{"compound": "Zr2N2S", "space_group": "P-3m1", "method": "HSE03", "calculated band gap [eV]": 1.26, "experiment": "Zr2N2S (P63/mmc): optical gap = 2.9 eV (film, nanostructure, 99 nm, ellipsometry)"}
{"compound": "CuBe2BTe4", "space_group": "I-4, tetragonal", "method": "HSE06 hybrid DFT", "calculated band gap [eV]": 1.77}
{"compound": "RbAlMo2O8", "space_group": "C2/m, monoclinic", "method": "DFT (PBEsol)", "calculated band gap [eV]": 3.25}
{"compound": "spinel CdGa2O4", "system": "start: r²SCAN", "method": "GW (G₀W₀@r2SCAN)", "calculated band gap [eV]": 3.92, "experiment": "band gap = 3.5 eV (powder, diffuse reflectance)"}
{"compound": "Sr2ZnN2", "space_group": "I4/mmm", "method": "HSE06@PBE", "calculated band gap [eV]": 1.75}
{"compound": "LiZnP", "space_group": "P6_3mc, hexagonal", "method": "DFT (PBEsol)", "calculated band gap [eV]": 1.11, "experiment": "LiZnP (F-43m): band gap = 2.04 eV (direct)"}
{"compound": "CaTiSi2O6", "space_group": "C2/c, monoclinic", "method": "r2SCAN meta-GGA", "calculated band gap [eV]": 0.88}
{"compound": "LaAcF6", "space_group": "Pmma, orthorhombic", "method": "r2SCAN+rVV10", "calculated band gap [eV]": 6.60}
{"compound": "BiOsTcO6", "space_group": "P-31c, trigonal", "method": "r2SCAN meta-GGA", "calculated band gap [eV]": 1.16}
{"compound": "YAg", "space_group": "Pm-3m, cubic", "method": "BLYP", "calculated band gap [eV]": 0.00, "experiment": "band gap = 0 eV (B2 (CsCl type), a metal, no gap)"}
{"compound": "CaLuNiGe3", "space_group": "Cmmm, orthorhombic", "method": "r2SCAN meta-GGA", "calculated band gap [eV]": 0.00}
{"compound": "ceria (CeO2)", "system": "at 2 GPa", "method": "HSE06 hybrid DFT", "calculated band gap [eV]": 3.64, "experiment": "CeO2 (Fm-3m) at ambient pressure: band gap = 3.15 eV"}
{"compound": "LaAlBr", "space_group": "P-3m1, trigonal", "method": "r2SCAN+rVV10", "calculated band gap [eV]": 0.00}
{"compound": "Ca2ZnWO6", "space_group": "R3, rhombohedral", "method": "HSE06 hybrid DFT", "calculated band gap [eV]": 4.95}
{"compound": "wurtzite BN", "system": "at 9 GPa", "method": "PBE0", "calculated band gap [eV]": 7.30, "experiment": "BN (hexagonal, P63/mmc) at ambient pressure: band gap = 6.4 eV (approximate)"}
{"compound": "GaAlBAs3", "space_group": "P3m1, trigonal", "method": "GW (G₀W₀@PBE)", "calculated band gap [eV]": 0.87}
{"compound": "cubic Laves phase Al2La", "space_group": "Fd-3m, cubic", "method": "r2SCAN meta-GGA", "calculated band gap [eV]": 0.00, "experiment": "band gap = 0 eV (a metal, no gap)"}
{"compound": "Ga2InAs2Sb", "space_group": "I-4m2", "method": "WC", "calculated band gap [eV]": 0.00}
{"compound": "CsCl-type KH", "space_group": "Pm-3m, cubic", "method": "HSE06 hybrid DFT", "calculated band gap [eV]": 3.21}
{"compound": "γ-InSe", "method": "an optimally tuned hybrid with spin-orbit coupling", "calculated band gap [eV]": 1.36, "experiment": "band gap = 1.32 eV (rhombohedral, indirect)"}
{"compound": "Cs3Ge2Br9", "space_group": "P3m1, trigonal", "method": "r2SCAN+rVV10", "calculated band gap [eV]": 0.80}
{"compound": "CuSiBO4", "space_group": "I-4, tetragonal", "method": "r2SCAN meta-GGA", "calculated band gap [eV]": 1.71}
{"compound": "As2O2S", "space_group": "Pmn21", "method": "HSE06 hybrid DFT", "calculated band gap [eV]": 3.48}
{"compound": "SrCaTi2O6", "space_group": "I-42m, tetragonal", "method": "PBE+U", "calculated band gap [eV]": 2.80}
{"compound": "LuAuSn", "space_group": "F-43m", "system": "on the lattice of ScAuSn", "method": "HSE06 hybrid DFT", "calculated band gap [eV]": 0.20}
{"compound": "IrPtNi2Si4", "space_group": "Pm", "method": "r2SCAN meta-GGA", "calculated band gap [eV]": 0.00}
{"compound": "Sc2MoO6", "space_group": "P321", "method": "r2SCAN+U", "calculated band gap [eV]": 2.75}
{"compound": "Mg4Ni2U2O11", "space_group": "I4/mmm, tetragonal", "method": "r2SCAN+U", "calculated band gap [eV]": 1.56}
{"compound": "defect chalcopyrite HgGa2S4", "space_group": "I-4", "method": "HSE06 hybrid DFT", "calculated band gap [eV]": 2.70, "experiment": "band gap = 2.84 eV (defect chalcopyrite, 298 K)"}
{"compound": "K3LuI6", "space_group": "C2, monoclinic", "method": "r2SCAN+rVV10", "calculated band gap [eV]": 4.12}
{"compound": "InGa2AlO6", "space_group": "R3, rhombohedral", "method": "PBE0@PBE", "calculated band gap [eV]": 5.09}
{"compound": "K2HfO3", "space_group": "Cmc2_1, orthorhombic", "method": "HSE06 hybrid DFT", "calculated band gap [eV]": 5.28}